Calculations on CsNaBa$_2$I$_4$ (space group P2$_1$/c, monoclinic) with r2SCAN+rVV10 yield a D$_{calc}$ of 4.41 g/cm³, a decomposition energy (negative if stable) of 58 meV/atom and an atomization energy per atom of 3.09 eV per atom.
Calculations on SbS$_2$ (space group C2/m, monoclinic) with r2SCAN+rVV10 yield an E$_f$ of -0.23 eV per atom.
With PBE, we obtain for LaMnO$_4$ (space group I4$_1$/amd, tetragonal) an E$_f$ of -2.44 eV per atom.
Calculations on Na2WO4 (space group Fd-3m) with r2SCAN yield a high-frequency relative permittivity used in polaron modelling of 2.73, an ε$_{static}$ (polaron model input) of 5.6 and a mode-averaged longitudinal polar-optical phonon energy of 53 meV.
With PBE, we obtain for C15 ZrMo$_2$ (space group Fd-3m, cubic) a mean density of states in a window of roughly ±0.2 eV centred on E$_F$ of 0.547 states/eV per atom.
Experiment gives As2O3 (P21/c) a formation enthalpy of -312.8 kcal/mol for As4O6 (monoclinic, 298 K). With r2SCAN, we obtain for claudetite II (As$_2$O$_3$) (space group P2$_1$/c, monoclinic) an E$_f$ of -1.26 eV per atom.
Measurements on LaZn2Al2 (I4/mmm) find a volume of 20.29 Å³/atom (diffraction). With self-consistent phonons (a learned potential corrected by PBEsol, on DFT's structure as the potential relaxed it when warm), we obtain for LaZn$_2$Al$_2$ (space group I4/mmm, tetragonal) (temperature: 300) a SCPH static-limit frequency of the lowest superlattice phonon at room temperature with a potential corrected to the PBEsol level of 50 cm^-1, a static frequency of the softest cell-doubling phonon at room temperature (SCPH, PBEsol-corrected potential) of 82 cm^-1, a static frequency of the lowest zone-center optical phonon at room temperature (SCPH, PBEsol-corrected potential) of 93 cm^-1, a degree of anharmonicity at room temperature from SCPH with a PBEsol-corrected machine-learning potential of 0.20, a volume per atom at room temperature (SCPH, PBEsol-corrected ML potential) of 19.53 Å3/atom and a vibrational Helmholtz free energy F$_{vib}$ at room temperature from SCPH calculations with a PBEsol-corrected interatomic potential of -18.7 meV/atom.
With r2SCAN+rVV10, we obtain for CsAgBr$_2$ (space group Cmcm, orthorhombic) a D$_{calc}$ of 5.03 g/cm³, a decomposition energy (negative if stable) of -6 meV/atom and an atomization energy per atom of 2.98 eV per atom.
With linear response in PBEsol, we obtain for SrIr$_2$GeAs (space group I4mm, tetragonal) a λ$_e$-ph of 0.44.
Calculations on B$_2$NP (space group Cm, monoclinic) ([010] axis strained by +1.5%, remaining dimensions unchanged) with PBE+D3(BJ) yield an E(ε) − E(0) of 3.591 meV/atom and a uniaxial stress (+ tensile, − compressive) of 8.235 GPa.
Calculations on an atomically thin sheet of TiSn$_2$Se$_6$ (space group R-3, rhombohedral) (2-layer) with PBE+D3(BJ) yield a cleaving energy of 0.41 J m-2.
Calculations on Nb$_2$OsIrSn$_2$ (space group R3m, rhombohedral) with r2SCAN yield a D$_{calc}$ of 11.15 g/cm³, a decomposition energy (negative if stable) of 40 meV/atom, an atomization energy per atom of 6.14 eV per atom and a DOS(E$_F$) of 0.87 per eV per atom.
Calculations on Pd$_4$HgPb$_7$ (space group P-43m, cubic) with r2SCAN yield a solar absorptance of a flat surface of 21 %, a Q$_{LSP}$ (−ε′/ε″) at 633 nm of 1.83, a reflectivity at 633 nm of 82 % and a visible light transmission (VLT) at 10 nm film thickness of 33 %.
With r2SCAN+rVV10, averaged at 300 K, we obtain for CdSnTeO$_6$ (space group P312, trigonal) an avg. m$_h$* of 3.44 mₑ.
With r2SCAN, we obtain for MgPdCuIn (space group F-43m, cubic) a magnetization M of 0.00 μ_B/atom.
Measurements on unstrained BaS (rock salt, Fm-3m) find a band gap of 3.8 eV. With HSE06, we obtain for rock-salt BaS (space group Fm-3m) (+2.4% biaxial strain in the (001) plane) a calculated energy band gap of 3.13 eV.
Calculations on Y$_2$SiS (space group I4$_1$/amd, tetragonal) with r2SCAN yield an E$_f$ of -1.62 eV per atom.
With r2SCAN, we obtain for Pd$_4$P (110) (space group P-42$_1$c, tetragonal) an E$_{vac}$ − E$_F$ of 4.36 eV.
Calculations on Sn3SO6 (space group P21/m) with HSE06@PBE yield a calculated minimum direct energy gap of 3.116 eV.
Experiment gives Lu (P63/mmc) a volume of 29.69 Å³/atom (diffraction). With PET-OMat-S (machine-learned potential), we obtain for hexagonal close-packed Lu a volume per atom of 29.5 Å3/atom.
Calculations on the (001) surface of Pt2IrGa (space group P4/nmm) with r2SCAN yield a surface energy per unit area of 1.26 J m-2.
Calculations on rhombohedral perovskite KNbO$_3$ (uniaxial [0001] strain of +1%) with HSE06@PBE yield a calculated energy band gap of 4.04 eV.
With r2SCAN, we obtain for MgPd$_2$Sn (space group Fm-3m, cubic) a D$_{calc}$ of 8.85 g/cm³, a decomposition energy (negative if stable) of -19 meV/atom, an atomization energy per atom of 3.96 eV per atom and a DOS(E$_F$) of 0.33 per eV per atom.
With PBE0, we obtain for CsLuF4 (space group Fd-3m) a calculated energy band gap of 6.77 eV.